Calculated properties

We ran DFT (r2SCAN) on Ca₄Hg₃Cd [R3̄m, No. 166] and found that its ΔE_hull is 1 meV/atom, its E_coh is 1.90 eV/atom, its DOS at the Fermi level is 0.58 per eV per atom, its γ_bare is 10.88 mJ/(mol K²), its ρ is 6.78 g/cm3 and its energy of formation including the spin-orbit interaction is -0.598 eV/atom.
When copper metavanadate (CuV2O6) [P1̄, No. 2] is calculated with harmonic phonons (r2SCAN+U+rVV10, with PBEsol+U's Born charges), the ω_upper/ω_lower of the lowest-lying phonon gap (r2SCAN+U, 1 if none) is 1, the phonon zero-point energy EZP from r2SCAN with a Hubbard U correction is 75.4 meV/atom, the S_vib (298 K, r2SCAN+U) is 158.4 J/(mol K) and the harmonic lattice specific heat at T = 298 K at the r²SCAN+U level is 162.0 J/(mol K). Experimentally, it has a heat capacity of 175.1 J/(mol K) (powder, 320 K, DSC).